Simulation summary

compound  space group  system  method  result  measured
CdI2-type germanium disulphide  -  -  r2SCAN+rVV10  volume 19.8 A^3/atom  GeS2 (I-42d): volume = 22.88 Å³/atom (diffraction)
ZrTi2Fe  #123  -  r²SCAN  electric field gradient Vzz at Zr -3.15 ×10²¹ V/m²; zirconium electric field gradient (EFG) asymmetry parameter 0.00; magnitude of e²qQ/h at the Zr site 13.4 MHz; frequency of the uppermost Zr NQR line 4.02 MHz; electric field gradient Vzz at Ti 0.89 ×10²¹ V/m²; titanium electric field gradient (EFG) asymmetry parameter 0.00  -
Ba2LuBiO6  R-3  -  r2SCAN+rVV10  E_form -2.76 eV atom⁻¹  -
TaTiVCu  #40  -  GGA-PBEsol  E_form 0.03 eV atom⁻¹  -
Sr4Fe2WMoO12  #2  -  r2SCAN+U  volume 12.4 A^3/atom  -
Mg2ZnSi(010) slab  #38  7.8 Å thick  WC  calculated electronic band gap 0.00 eV  -
CdSeO4 (cadmium selenate)  #31  -  r²SCAN  average self-force constant of Cd 121 N/m; average self-force constant of Se 926 N/m; average self-force constant of O 261 N/m  -
Ca3Ge3Mo2O12  #230  -  r2SCAN+U  energy above the convex hull 0.0 meV atom⁻¹; crystallographic density Dx 4.86 g cm⁻³  -
La2Sc2As2O  I4/mmm  -  r²SCAN  lanthanum 5d density of states at the Fermi energy per eV per lanthanum atom 0.89; lanthanum 4f density of states at the Fermi energy per eV per lanthanum atom 0.10; scandium 3d density of states at the Fermi energy per eV per scandium atom 1.15; arsenic 4s density of states at the Fermi energy per eV per arsenic atom 0.006; arsenic 4p density of states at the Fermi energy per eV per arsenic atom 0.084; oxygen 2p density of states at the Fermi energy per eV per oxygen atom 0.046  -
ε-Cu3Sb  Pmmn  (011) surface, ending in Sb over Cu  r²SCAN  directionally averaged tensile surface stress 2.7 N/m  -
Nb2FeNiSn2  #122  -  HSE  calculated Eg (direct) 1.21 eV; calculated energy gap including spin-orbit interaction 0.62 eV; calculated lowest direct energy gap with spin–orbit effects 1.20 eV  -
La2B3C2  P2/m  -  r²SCAN  reflectivity (450 nm) 45 %; reflectivity (550 nm) 46 %; reflectivity (633 nm) 42 %; reflectivity (650 nm) 42 %  -
Ag3IrBr2F6  #12  -  r²SCAN  energy above the convex hull 0.0 meV atom⁻¹; energy of cohesion 3.21 eV atom⁻¹; crystallographic density Dx 6.13 g cm⁻³; formation energy per atom including spin-orbit coupling -1.253 eV atom⁻¹  -
CsRbK2ZnP2  #160  -  M05-2X  calculated electronic band gap 2.96 eV  -
BiScS2  P1  at 300 K  r2SCAN+rVV10  third-order anharmonic force in classically sampled thermal configurations as a percent of the harmonic force 20; 100 × τ_4ph⁻¹/τ_total⁻¹ for heat-carrying modes 22; coherence contribution to lattice thermal conductivity in percent 11  -
Zn2Ga8Sn  #65  -  r²SCAN  abs. cross section per particle volume (small sphere in water, 400–700 nm) 8.3 μm²/μm³; abs. cross section per particle volume (small sphere in water, 700–1350 nm) 2.0 μm²/μm³  -